First-principles data

| Compound | Symmetry | System | Theory | Result | lab value |
|---|---|---|---|---|---|
| Ga1 O3 Sc1 | R32 | - | SevenNet-l3i5 (machine-learned potential) | min. optical phonon freq. at Γ (imag. as negative) 155.5 cm^-1 | - |
| CaF2-type PtGa2 | - | [110]–[001] shear strain: +3.38% | r2SCAN | min. optical phonon freq. at Γ (imag. as negative) 163.4 cm^-1 | - |
| Al5 Ga1 P6 | P31m | +1.6% equibiaxial strain in (0001) | r2SCAN+D3(BJ)-ATM | min. optical phonon freq. at Γ (imag. as negative) 103.8 cm^-1 | - |
| MgLi2O2 | P-3m1 | - | PBE+D4 | min. optical phonon freq. at Γ (imag. as negative) 298.3 cm^-1; orientationally averaged electronic relative permittivity ε_r,∞ 3.018; static refractive index n(0) averaged over directions 1.737; double refraction (n_e − n_o) 0.013 | - |
| K2 Pb2 Se5 | C2/c | - | PET-OMat-S (machine-learned potential) | min. optical phonon freq. at Γ (imag. as negative) 18.63 cm^-1 | - |
| In2 Zn3 | R-3m | - | PBEsol | min. optical phonon freq. at Γ (imag. as negative) 43.84 cm^-1 | - |
| stishovite (SiO2) | P4_2/mnm | uniaxial [110] strain of -2% | PBEsol | min. optical phonon freq. at Γ (imag. as negative) 212.8 cm^-1; κ_l,avg (300 K) 91.45 W/mK; lattice thermal conductivity perpendicular to the c axis at room temperature 75.94 W/mK; c-axis κ_lat at room temperature 122.5 W/mK; average lattice thermal conductivity of the isotopically pure crystal at room temperature 93.62 W/mK | unstrained SiO2 (P42/mnm): thermal conductivity 80 W/(m K) (single crystal, 295 K, time-domain thermoreflectance) |
| tetragonal YC2 | I4/mmm | uniaxial [001] strain of -1% | PET-OMat-S (machine-learned potential) | min. optical phonon freq. at Γ (imag. as negative) 314.0 cm^-1 | - |
| GaAl2NP2 | P3m1 | -2.25% biaxial strain in the (0001) plane | PBEsol | min. optical phonon freq. at Γ (imag. as negative) 77.34 cm^-1 | - |
| half-Heusler LuNiBi | F-43m | - | PBEsol | min. optical phonon freq. at Γ (imag. as negative) 133.0 cm^-1 | - |
| hexagonal diamond Si | P6_3/mmc | [1-100]–[11-20] shear strain: +1.5% | PBEsol | min. optical phonon freq. at Γ (imag. as negative) 93.11 cm^-1; κ_l,avg (300 K) 95.69 W/mK; lattice thermal conductivity perpendicular to the c axis at room temperature 102.4 W/mK; c-axis κ_lat at room temperature 82.33 W/mK; average lattice thermal conductivity of the isotopically pure crystal at room temperature 100.1 W/mK | unstrained Si (Fd-3m): thermal conductivity 149 W/(m K) (from heat flux at 100 K/cm gradient); unstrained Si (diamond, Fd-3m): thermal conductivity 1.5 W/(cm K), thermal conductivity 148 W/(m K) |
| 2H-SiC | P63mc | -0.75% biaxial strain in the (10-10) plane | GFN1-xTB (tight binding) | min. optical phonon freq. at Γ (imag. as negative) 230.7 cm^-1 | - |
| Ti2CuAl | I4/mmm | - | PET-OMat-S (machine-learned potential) | min. optical phonon freq. at Γ (imag. as negative) 158.9 cm^-1 | - |
| Al3 N2 P1 | P3m1 | - | PET-OMAD-S (machine-learned potential) | min. optical phonon freq. at Γ (imag. as negative) 137.3 cm^-1 | - |
| C1 N1 Nb1 Ta1 | P3m1 | - | PBEsol | min. optical phonon freq. at Γ (imag. as negative) 149.0 cm^-1; basal-plane resistivity due to electron-phonon scattering at room temperature 23.37 μΩ cm; phonon-limited electrical resistivity ρ_c at room temperature 35.07 μΩ cm; electron-phonon coupling strength λ 0.540; electron mean free path at room temperature 3.925 nm | - |
| LiZnN | F-43m | at 10 GPa | LDA | min. optical phonon freq. at Γ (imag. as negative) 400.7 cm^-1 | - |